Simulation summary

rhombohedral LaIn₃(BO₃)₄ (space group #148) | HSE | calculated band gap in the presence of spin-orbit coupling 4.91 eV | calculated density 5.29 g/cc | decomposition energy (negative if stable) 12 meV atom⁻¹
δ-CsPbI3 (space group Pnma) | GGA-PBE | formation enthalpy -1.0 eV atom⁻¹; vs lab value: formation enthalpy -538.9 kJ/mol (solution calorimetry in DMSO)
tetragonal Tl₂HgGeTe₄ (space group #121) | r²SCAN+rVV10 | phonon band centre 83 cm-1 | Debye temperature from the mean lattice vibrational frequency 159 K | largest gap in the phonon spectrum 71 cm-1 | vibrational zero-point energy 15.5 meV atom⁻¹ | specific heat at constant volume at 298 K 0.164 kJ/(kg K)
tetragonal Sr₃Nb₂O₇ (space group #139) | r²SCAN | unscreened Drude plasma energy 3.49 eV | unscreened plasma energy (minimum over polarisation directions) 0.75 eV | position of the lowest plasmon resonance 1.94 eV | above-plasmon transparency window width 2.46 eV | plasmonic FOM (−Re ε/Im ε) at 633 nm 0.22 | percentage of solar radiation absorbed by an opaque slab 47 %
monoclinic ordered AgTe₀.₅SeS₀.₅ (space group #9) | r²SCAN+rVV10 | VB1–VB2 splitting 0.00 eV
trigonal Mg₄TaNbO₉ (space group #158) | r²SCAN | formation enthalpy -3.1 eV atom⁻¹
triclinic K₄TiO₄ (space group #2) | r²SCAN | effective electron mass at 28° to the a* axis 0.57 m_0 | electron effective mass at 23° from the b axis 0.64 m_0 | effective mass of electrons at an angle of 7° to [101] 0.71 m_0
monoclinic Pd₂Ag₅ (space group #15) | r²SCAN | dNN(Ag–Ag) 2.83 Å | NN Pd–Ag separation 2.83 Å
Mn14FeGa (space group Cmmm) | r²SCAN | ρλ along the worst axis 19.0 ×10⁻¹⁶ Ω m² | spin polarization of the current 15 %
monoclinic InGaZnO₄ (space group #10), Sn(Ga)-V(Ga) complex, chemically ordered alloy | HSE (remark: the host may rearrange around Sn_Ga–v_Ga(+1); the host may rearrange around v_Ga(0); v_Ga can rearrange into a lower defect) | binding energy of the complex (Fermi energy at the valence band edge, positive means attraction) 0.38 eV
monoclinic RhAs₂ (space group #14), p-type conduction | HSE06 with spin–orbit coupling | thermoelectric power at 900 K and a carrier density of 1e+18 cm⁻³ 204 μV K⁻¹ | thermoelectric power at 900 K and a carrier density of 1e+19 cm⁻³ 418 μV K⁻¹ | thermoelectric power at 900 K and a carrier density of 1e+20 cm⁻³ 299 μV K⁻¹ | thermoelectric power at 900 K and a carrier density of 1e+21 cm⁻³ 118 μV K⁻¹
monoclinic C₂ZnN₂S₂ (space group #14) | HSE12s | calculated Eg (direct) 4.404 eV
La3YO6 (space group R-3), La vacancy | r²SCAN with HSE06 band edges | number of unpaired electrons (q = +1) 0.00 | number of unpaired electrons (q = -2) 1 | number of unpaired electrons (q = -3) 0.00
Tl4MoS4 (space group P-43m) | GGA-PBEsol | mean atomic volume 27 A^3/atom
trigonal Sr₆N₃HI₂ (space group #164) | r²SCAN+rVV10 | ab-plane effective electron mass 0.66 m_0 | electron effective mass along c 1.1 m_0
rhombohedral Ni₂MnTi₃(PO₄)₆ (space group #146), at 600 kelvin | r²SCAN+U | intragrain lattice thermal conductivity along a for a grain size of 100 nm 1.6 W/m-K | phonon thermal conductivity in the b direction inside one 100 nm grain 1.6 W/m-K | intragranular κ_lat along the c axis (grain size 100 nm) 1.4 W/m-K
Be2SeS (space group I-42d) | r²SCAN with HSE06 band edges | p-type pinning energy E_pin(p) − E_VBM -0.42 eV | n-type doping limit (E_CBM − EF) 0.26 eV
monoclinic LiSrBiS₃ (space group #11) | HSE | calculated minimum direct band gap 2.60 eV | calculated band gap in the presence of spin-orbit coupling 1.88 eV | calculated lowest direct bandgap including spin-orbit interaction 1.92 eV
rhombohedral CaPd₂Sb (space group #166) | r²SCAN | Ca 3d partial density of states at the Fermi level per eV per Ca atom 0.22 | Pd 4d partial density of states at the Fermi level per eV per Pd atom 0.32 | Sb 5s partial density of states at the Fermi level per eV per Sb atom 0.032 | Sb 5p partial density of states at the Fermi level per eV per Sb atom 0.66
tetragonal EuMnSbF (space group #129) | r²SCAN | net spin moment 0.0 μB/atom
Ac3Fe2O9 (space group P-3m1) | r²SCAN+U | largest local moment 3.09 μ_B | magnetisation μ0M 0.45 T | abs((N_↑ − N_↓)/(N_↑ + N_↓)) at EF 100 % | energy of the lowest non-ferromagnetic order relative to the ferromagnetic state 10 meV per magnetic atom
diamond cubic Si, S(Si) center | r²SCAN with HSE06 band edges (remark: further charges may be stable) | charge-state transition level (2+/+) referenced to the VBM 0.38 eV | charge-state transition level (2+/+) under the CBM 0.76 eV | charge-state transition level (+/0) referenced to the VBM 0.84 eV | charge-state transition level (+/0) under the CBM 0.30 eV; vs lab value: Si (Fd-3m): defect level below the conduction band 0.61 eV (for S, double donor, singly ionized state, isolated substitutional), defect level below the conduction band 0.302 eV (for S, double donor, neutral S0 state (two electrons bound)), defect level below the conduction band 0.37 eV (for S, 300 K, donor)
monoclinic In₄AlGaP₂As₄ (space group #8) | HSE | lowest zone-center optical phonon frequency (negative if imaginary) 48.37 cm-1
rhombohedral Ba₂Nb₁₅O₃₂ (space group #148), V(Nb)⁰ center, 18f position, fractional coordinates 0.02, 0.22, 0.53, niobium-rich environment | r²SCAN | ΔEf 3.1 eV